DFT results

Within r2SCAN, ordered Na₀.₅Li₀.₅BeP (P3̄m1) (keeping the NaLiBe₂As₂ lattice) is found to have a lowest optical phonon at the zone centre (negative if imaginary) of 97.35 cm⁻¹, a mean electronic relative permittivity of 7.219 and a long-wavelength refractive index (mean over directions) of 2.687.

ordered Mg₀.₂Zn₀.₈S₀.₂Se₀.₈ (I4̄m2) (uniaxially strained by +2% along [001]) was studied in r2SCAN, where its lowest optical phonon at the zone centre (negative if imaginary) equals 49.43 cm⁻¹.

CuMg₂As₂O₈ (P1̄) was studied in PBEsol, where its lowest optical phonon at the zone centre (negative if imaginary) equals 110.0 cm⁻¹.

Within PET-OMat-S (machine-learned potential), Ti₂Pb (P6₃/mmc) is found to have a lowest optical phonon at the zone centre (negative if imaginary) of 25.82 cm⁻¹.

Within r2SCAN+D3(BJ), ordered Hf₀.₅Zr₀.₅SeTe (Cm) ((100) in-plane biaxial strain of -3%) is found to have a lowest optical phonon at the zone centre (negative if imaginary) of 59.68 cm⁻¹.

Within HSE06, RuRh₂Ga₃ (P4/mmm) is found to have a lowest optical phonon at the zone centre (negative if imaginary) of 83.50 cm⁻¹.

Sr₂CuIn₃ (Cm) was studied in PBEsol, where its lowest optical phonon at the zone centre (negative if imaginary) equals 59.79 cm⁻¹, its electron-phonon coupling constant λ equals 0.649 and its electrons' mean free path at 300 K equals 4.531 nm.

PdIn₂SnBi (P3m1) (keeping the CuIn₂SnBi lattice) was studied in PET-OMat-S (machine-learned potential), where its lowest optical phonon at the zone centre (negative if imaginary) equals 62.58 cm⁻¹.

Within HSE06, AlInPBi (Pmm2) is found to have a lowest optical phonon at the zone centre (negative if imaginary) of 57.28 cm⁻¹.

hexagonal GeSb₄Te₇ (uniaxially strained by +2.4% along [11̄00]) was studied in r2SCAN+rVV10, where its lowest optical phonon at the zone centre (negative if imaginary) equals -35.26 cm⁻¹.

Within PBEsol, AgCuCdSnSeS3 (P1) is found to have a lowest optical phonon at the zone centre (negative if imaginary) of 44.22 cm⁻¹.

CuInAl₃GaO₈ (R3m) was studied in SevenNet-0 (machine-learned potential), where its lowest optical phonon at the zone centre (negative if imaginary) equals 96.66 cm⁻¹.

HfRu₃B (Pm3̄m) was studied in HSE06, where its lowest optical phonon at the zone centre (negative if imaginary) equals 133.1 cm⁻¹.

PdPt₃ (I4/mmm) (keeping the PdCu₃ lattice) was studied in r2SCAN, where its lowest optical phonon at the zone centre (negative if imaginary) equals 182.6 cm⁻¹, its resistivity from phonons at 300 K (in the basal plane) equals 4.976 μΩ cm, its resistivity from phonons at 300 K (along c) equals 6.864 μΩ cm, its electron-phonon coupling constant λ equals 0.340 and its electrons' mean free path at 300 K equals 10.07 nm.

Ca₃Sn (Pm3̄m) was studied in r2SCAN, where its lowest optical phonon at the zone centre (negative if imaginary) equals 96.20 cm⁻¹.

LaAgAlIn (F4̄3m) was studied in MACE-MPA-0 (machine-learned potential), where its lowest optical phonon at the zone centre (negative if imaginary) equals 98.27 cm⁻¹.

PbCdSn₂Sb₄ (I4̄) (ε_biax = +1.6% in the (001) plane, all other strains zero) was studied in PET-OMat-S (machine-learned potential), where its lowest optical phonon at the zone centre (negative if imaginary) equals 25.76 cm⁻¹.

TeO₂ (C2) ((100) in-plane biaxial strain of -3%) was studied in r2SCAN, where its lowest optical phonon at the zone centre (negative if imaginary) equals 112.3 cm⁻¹, its mean electronic relative permittivity equals 4.516 and its long-wavelength refractive index (mean over directions) equals 2.125. In experiments on unstrained TeO2 (P41212), the refractive index is 2.26 (at 633 nm). In experiments on unstrained TeO2 (alpha, tetragonal paratellurite, P41212), the electronic permittivity is 5.38 (single crystal, along c, 300 K, FT-IR reflectance).

Within HSE06, TaNb2W2Ti (Cmmm) is found to have a lowest optical phonon at the zone centre (negative if imaginary) of -40.68 cm⁻¹.

Within PET-OMAD-S (machine-learned potential), TiPbSe (P4/nmm) is found to have a lowest optical phonon at the zone centre (negative if imaginary) of -27.63 cm⁻¹.

O1-NiO₂ (+2.4% shear, axes [11̄00] and [0001]) was studied in MACE-MPA-0+D3(BJ) (machine-learned potential) (remark: doubtful: it relaxed to a cell whose proportions differ from the given one's by over 8%), where its lowest optical phonon at the zone centre (negative if imaginary) equals 434.1 cm⁻¹.

CsNaIn2Br4 (P2/m) was studied in MACE-MPA-0 (machine-learned potential), where its lowest optical phonon at the zone centre (negative if imaginary) equals -44.88 cm⁻¹.

Within PET-OMat-S (machine-learned potential), Lu6MnAs2 (P-62m) is found to have a lowest optical phonon at the zone centre (negative if imaginary) of 62.81 cm⁻¹.

Within r2SCAN, ordered Hf₀.₅Zr₀.₅SiO₄ (I4̄) is found to have a lowest optical phonon at the zone centre (negative if imaginary) of 172.6 cm⁻¹, a mean lattice thermal conductivity at 300 K of 14.13 W/(m K), a lattice thermal conductivity across the c axis at 300 K of 15.99 W/(m K), a lattice thermal conductivity along the c axis at 300 K of 10.41 W/(m K) and a mean lattice thermal conductivity at 300 K with a single isotope of each element of 14.28 W/(m K).